First-principles data

Crystal  Symmetry  observed  Functional  Remark  Result
sodium copper aluminum arsenide Na₂CuAlAs₂  #26  -  HSE06 hybrid DFT  -  calculated Eg (direct) 0.93 eV; density ρ 3.62 g/cm³
tetragonal Zn₃P₂  -  band gap = 1.51 eV (300 K)  HSE06 hybrid DFT  -  calculated Eg (direct) 1.22 eV
PrHCl₂  #194  -  HSE06 hybrid DFT  4f levels left out  calculated Eg (direct) 5.35 eV
rhombohedral perovskite KNbO₃  -  KNbO3 (orthorhombic, Amm2): density = 4.617 g/cm³  r2SCANh  -  calculated Eg (direct) 4.50 eV; density ρ 4.63 g/cm³; formation energy with respect to competing phases -94 meV atom⁻¹
cesium copper palladium fluoride Cs₂CuPdF₆  #139  -  r2SCAN+rVV10  -  calculated Eg (direct) 1.23 eV
KYSe2  R-3m  -  HSE06 hybrid DFT  -  calculated Eg (direct) 3.67 eV
PbMg2I6  P-3m1  -  HSE06+D3  -  calculated Eg (direct) 3.49 eV; density ρ 5.42 g/cm³; formation energy with respect to competing phases 20 meV atom⁻¹
TiSiSe₃  #148  -  HSE06+D3  -  calculated Eg (direct) 1.66 eV; density ρ 4.82 g/cm³